DFT results

Compound & Space group & System & Theory & Remark & Result & experiment \\
\hline
orthorhombic La3Zn8Al3 & Immm & - & DFT-r2SCAN & - & free-carrier plasma frequency 3.35 eV; vF,rms 3.95 ×10⁵ m/s; interconnect figure of merit ρλ 19.0 ×10⁻¹⁶ Ω m²; smallest principal plasma frequency 2.75 eV; ωp,max 3.81 eV; ρ × λ (best axis) 14.7 ×10⁻¹⁶ Ω m² & - \\
melt-quenched amorphous Si22C18N21H39 (at.%, 2.007 g/cc) & - & - & r²SCAN+rVV10 & a learned potential made the glass; this method failed its lab check; its conductivities tend to be low & AF thermal conductivity at 100 K 0.324 W/(m K); AF thermal conductivity at 150 K 0.476 W/(m K); AF thermal conductivity at 200 K 0.586 W/(m K); AF thermal conductivity at 250 K 0.667 W/(m K); AF thermal conductivity at 400 K 0.811 W/(m K); AF thermal conductivity at 500 K 0.861 W/(m K) & - \\
orthorhombic ordered SrAuAs0.75P0.25 & Imm2 & -1% (001) biaxial strain & DFT-r2SCAN & without LO-TO splitting & highest Γ-point phonon frequency 306 cm⁻¹ & - \\
GaS & R-3m & - & r²SCAN+D3(BJ) & - & volume 21.6 Å3/atom & GaS (P63/mmc): volume 21.57 Å³/atom (diffraction) \\
orthorhombic Ag2PbGeS4 & Ama2 & - & DFT-HSE06 & - & high-frequency dielectric constant 7.16; index of refraction 2.68; birefringence Δn 0.089; below-bandgap Fresnel reflectance 0.208; clamped-ion polarisability 29.3 Å³ per formula unit & - \\
RbLiSrCl4 & P21/m & - & r²SCAN+rVV10 & - & average net Bader charge per Rb atom 0.88 e; average net Bader charge per Li atom 0.89 e; average net Bader charge per Sr atom 1.63 e; average net Bader charge per Cl atom -0.85 e & - \\
orthorhombic HfZr6In & Amm2 & +1.6% strain along the [001] axis, no transverse cell relaxation & HSE12s & - & N(E) within ~0.4 eV of EF 1.011 states/eV per atom & - \\
tetragonal Ca2LaSnO & P4/mmm & tin-119 Mössbauer spectra & DFT-r2SCAN & - & Sn IS vs. CaSnO3 or SnO2 1.70 mm/s; Mössbauer quadrupole splitting of tin -0.55 mm/s; EFG Vzz (Sn) 6.68 ×10²¹ V/m²; EFG asymmetry parameter η at the Sn site 0.00 & - \\
rhombohedral Sr2Pd3O8 & R-3m & at a temperature of 300 K & DFT-r2SCAN & - & frequency at 50% cumulative lattice thermal conductivity for 100 nm grains 101 cm⁻¹; frequency at 90% cumulative lattice thermal conductivity for 100 nm grains 273 cm⁻¹ & - \\
triclinic C20H24As2Cl2O4S4 & P-1 & - & r²SCAN+rVV10 & - & volume 11.0 Å3/atom & - \\
hexagonal CaCu2Sn & P63/mmc & tin-119 Mössbauer spectra & DFT-r2SCAN & - & Sn IS vs. CaSnO3 or SnO2 1.53 mm/s; Mössbauer quadrupole splitting of tin -0.55 mm/s; EFG Vzz (Sn) 6.61 ×10²¹ V/m²; EFG asymmetry parameter η at the Sn site 0.00 & - \\
monoclinic ordered Sr0.5Ca0.5O2 & C2/m & gap: HSE06, wavelength: 589, thickness: 500 & r²SCAN with independent particles and HSE06's gap, where absorption reaches 1 per μm & - & E(α = 1 μm⁻¹) 5.09 eV & - \\
tetragonal spinel Zn2GeO4 & - & at a temperature of 600 K & DFT-r2SCAN & - & lattice contribution to the thermal conductivity along a within one grain of size 100 nm 3.3 W/(m K); lattice contribution to the thermal conductivity along b within one grain of size 100 nm 3.3 W/(m K); phonon thermal conductivity in the c direction inside one 100 nm grain 3.6 W/(m K) & - \\
orthorhombic ordered GeTe0.25Se0.75 & Pmn21 & arsenic substituting for selenium (As_Se) & a hydrogen-like model (on r²SCAN+rVV10's band mass) & a hydrogen-like estimate & acceptor CTL w.r.t. VBM 0.00 eV; min(ET − EV, EC − ET) for the deepest defect level 0.00 eV & - \\
monoclinic La2IrO6 & P21/c & - & r²SCAN shifted to the HSE06 gap & - & calculated absorption onset energy minus bandgap 0.16 eV; direct optical absorption onset E_onset at 10 μm⁻¹ 2.25 eV; direct absorption coefficient at 589 nm 0.59 per μm; ideal solar conversion efficiency of a 0.5 micron thick PV cell without phonon-assisted absorption 18.8 % & - \\
hexagonal RaGeO3 & P63/mmc & - & DFT-r2SCAN & - & crystal density 7.74 g/cm³; E_hull (compound itself excluded from the hull) 94 meV/atom; cohesive energy 5.12 eV/atom & - \\
orthorhombic K2PO3F (001) & Pnma & K-terminated, with 2 O beneath, from the bulk band edges & DFT-r2SCAN & - & surface electron affinity χ -0.10 eV & - \\
triclinic CsHg2AuCl8 & P-1 & - & r²SCAN+rVV10 & - & average net Bader charge per Cs atom 0.89 e; average net Bader charge per Hg atom 0.87 e; average net Bader charge per Au atom 0.87 e; average net Bader charge per Cl atom -0.44 e & - \\
CoAuGe2 & R-3m & - & DFT-r2SCAN & - & imaginary dielectric function ε2 (interband only) at 0.5 eV 53; imaginary dielectric function ε2 (interband only) at 0.75 eV 38; imaginary dielectric function ε2 (interband only) at 1 eV 21; imaginary dielectric function ε2 (interband only) at 1.25 eV 23; imaginary dielectric function ε2 (interband only) at 1.5 eV 21; imaginary dielectric function ε2 (interband only) at 2 eV 18 & - \\
monoclinic YNbO4 (010) & P2/c & thickness t = 10.8 Å & r²SCAN+D3(BJ) & - & calculated VBM–CBM gap 3.70 eV & bulk YNbO4 (C2/c): band gap 4.4 eV (transmittance) \\
AlB2-type MnB2 & P6/mmm & - & r²SCAN+D3 & - & longitudinal wave velocity vl 8.90 km s⁻¹; S-wave velocity VS 5.62 km s⁻¹; TD 918 K & Debye temperature 632 K (calorimetric, low-temperature specific heat) \\
BaTe2O6 & Cmcm & S on O's site, site 4c at 0 0.73 0.25 & r²SCAN with HSE06 band edges & further charges may be stable & PL band width W(300 K) for electron capture by the +1 state 0.52 eV & - \\
monoclinic Sr4MgIn & C2/c & - & DFT-r2SCAN & - & E above hull 87 meV/atom; cohesive energy 2.05 eV/atom; crystal density 3.03 g/cm³ & - \\
rhombohedral PbPuCl6 & R-3 & - & r²SCAN+U & - & magnetic moment 0.50 μ_B/atom & - \\
hexagonal LiNdGe & P-62m & free carriers (electrons) & DFT-HSE06 & - & Seebeck coefficient at 300 K and a carrier concentration of 1e+19 cm⁻³ -80 uV/K; Seebeck coefficient at 300 K and a carrier concentration of 1e+20 cm⁻³ -40 uV/K & - \\
orthorhombic Tl2Pd3(P2O7)2 & Imma & - & DFT-r2SCAN & - & EFG Vzz (Tl) -6.24 ×10²¹ V/m²; EFG asymmetry parameter η at the Tl site 0.66; EFG Vzz (P) 4.83 ×10²¹ V/m²; EFG asymmetry parameter η at the P site 0.11 & - \\
orthorhombic Nd3TaO7 & Cmcm & - & DD-r²SCANH & 4f levels left out & bandgap difference (lowest direct − fundamental, DD-r2SCANH) 0.00 eV & - \\
cubic Sr6Si2NF & Fm-3m & - & r²SCAN+rVV10 & - & incompressibility 46 GPa & - \\
tetragonal V5W4Ru & P4/mmm & - & DFT-r2SCAN & - & N(E) within ~0.2 eV of EF 0.548 states/eV per atom & - \\
tetragonal BeCdSn2As4 & I-4 & - & r²SCAN+rVV10 & - & Wulff-averaged surface energy 0.81 J/m²; percentage of total facet area from the dominant form in the equilibrium morphology 33 %; degree of flatness of the equilibrium particle shape 1; elongation ratio of the Wulff shape 1.08; sphericity (Wulff construction) 0.96; 5 nm particle formation energy -0.038 eV/atom & - \\
orthorhombic ordered In0.2Ga0.2Al0.6As0.6Sb0.4 & C222 & - & DFT-HSE06 & - & formation energy per atom -0.39 eV/atom & - \\
OsS2I12 & C2/m & - & r²SCAN+rVV10 & doubtful: it includes the strain energy of another functional's geometry & formation energy per atom -0.23 eV/atom & - \\